DFT results

crystal & symmetry & case & theory & remark & result & lab value \\
\hline
monoclinic BiSbO4 & P2/c, no. 13 & - & HSE & - & calculated electronic band gap 2.71 eV & - \\
Ni3Pb2Se2 shandite & - & - & r2SCAN+rVV10 & - & calculated electronic band gap 0.00 eV & - \\
orthorhombic Fe2IrO6 & Pnn2, no. 34 & - & r2SCAN+U & - & ρ_calc 6.74 g/cm³ & - \\
Fe2Se3O9 & P63/m & +3% uniaxial strain along [0001] & r²SCAN & not the ground state; doubtful & hole conductivity effective mass (directional harmonic mean) 3.304 m₀ & - \\
GeSSe & P3m1 & - & PBE+D3(BJ) & - & lowest zone-centre optic mode frequency (negative when imaginary) 139.6 cm-1 & - \\
MnCoSi & P-62m & transition: Curie & PBE force theorem, mean field & - & Curie temperature T_C in the mean-field approximation (force theorem) 914 K & - \\
orthorhombic SrLaBi & Imm2, no. 44 & - & GGA-PBEsol & - & formation energy -0.68 eV/atom & - \\
rhombohedral NaAsF6 & R-3, no. 148 & - & r2SCANh & - & formation energy -2.62 eV/atom & - \\
antifluorite Li2S & Fm-3m & - & GGA-PBE & - & hole conductivity effective mass (directional harmonic mean) 0.718 m₀ & - \\
cubic ScAg2Ga & Fm-3m, no. 225 & - & r²SCAN & - & formation energy -0.31 eV/atom & - \\
FeSi-type RuSi & P213, no. 198 & +0.75% (110) biaxial strain & GGA-PBE & - & calculated min. direct gap 0.319 eV & unstrained RuSi (P213): band gap = 0.26 eV (electrical transport) \\
monoclinic Lu2Ge2O7 & C2/m, no. 12 & - & GGA-PBEsol & - & formation energy -2.63 eV/atom & - \\